Simulation summary

According to r²SCAN+rVV10, BiCuSe2 in Pnma has a cell volume per atom of 25 Å³ per atom.
At the r²SCAN level, Cu3GaI2Te2 in P-4m2 shows a cell volume per atom of 27 Å³ per atom.
According to r²SCAN, AlB3Ga3N7 in R3m (at 12 GPa) has a cell volume per atom of 9 Å³ per atom.
According to r²SCAN, Pd3PtSe6Tl2 in R-3m has a cell volume per atom of 24 Å³ per atom.
At the r²SCANh level, LiNb2O5 in P1 shows a cell volume per atom of 11 Å³ per atom.
In experiments on InBi (P4/nmm), the volume is 29.88 Å³/atom (diffraction). According to r²SCAN+rVV10, indium monobismuthide in P4/nmm has a cell volume per atom of 31 Å³ per atom.
According to r²SCAN, Co2HfMoSi4 in Pmmm has a cell volume per atom of 13 Å³ per atom.
At the r²SCAN level, Au9InSn2 in P4/mmm shows a cell volume per atom of 19 Å³ per atom.